Compound & Symmetry & Case & Method & Result & measured \\
\hline
tetragonal La3Ni2B2N3 & I4/mmm, no. 139 & - & r2SCAN+DMFT at 600 K with a fixed double counting, paramagnetic & band gap of the paramagnetic state from DMFT 0.0 eV; DMFT mass renormalization 1.08; coefficient of the T-linear electronic heat capacity per formula unit in DMFT 8.1 mJ/(mol K²); maximum DMFT instantaneous local moment √⟨m_z²⟩ 0.99 Bohr magnetons; largest persistent on-site moment along one axis in the paramagnetic DMFT solution 0.04 Bohr magnetons & band gap 0 eV (a metal, no gap), Sommerfeld coefficient 26 mJ/(mol K²) (roughly, with some nitrogen vacancies, from the low-temperature heat capacity, on a polycrystal) \\
B2 ScCo & - & double counting: fixed, bands: pbesol, kelvin: 600 & PBEsol+DMFT at 600 K with a fixed double counting, paramagnetic & band gap of the paramagnetic state from DMFT 0.0 eV; DMFT mass renormalization 1.41; coefficient of the T-linear electronic heat capacity per formula unit in DMFT 3.1 mJ/(mol K²); largest persistent on-site moment along one axis in the paramagnetic DMFT solution 0.19 Bohr magnetons; maximum DMFT instantaneous local moment √⟨m_z²⟩ 1.41 Bohr magnetons & ScCo (CsCl type, Pm-3m): band gap 0 eV (a metal, no gap), Sommerfeld coefficient 2.96 mJ/(mol K²) \\
hexagonal YCo3B2 & P6/mmm, no. 191 & - & r2SCAN+DMFT at 600 K with a fixed double counting, paramagnetic & band gap of the paramagnetic state from DMFT 0.0 eV; DMFT mass renormalization 1.31; coefficient of the T-linear electronic heat capacity per formula unit in DMFT 8.9 mJ/(mol K²); maximum DMFT instantaneous local moment √⟨m_z²⟩ 1.39 Bohr magnetons; largest persistent on-site moment along one axis in the paramagnetic DMFT solution 0.14 Bohr magnetons & band gap 0 eV (a metal, no gap), Sommerfeld coefficient 13.92 mJ/(mol K²) (specific heat) \\
tetragonal Mn2B & I4/mcm & double counting: fixed, bands: pbesol, kelvin: 600 & PBEsol+DMFT at 600 K with a fixed double counting, paramagnetic & band gap of the paramagnetic state from DMFT 0.0 eV; DMFT mass renormalization 1.80; coefficient of the T-linear electronic heat capacity per formula unit in DMFT 10.3 mJ/(mol K²); largest persistent on-site moment along one axis in the paramagnetic DMFT solution 0.60 Bohr magnetons; maximum DMFT instantaneous local moment √⟨m_z²⟩ 2.10 Bohr magnetons & Mn2B (phase not stated): band gap 0 eV (a metal, no gap), Sommerfeld coefficient 13.761 mJ/(mol K²) \\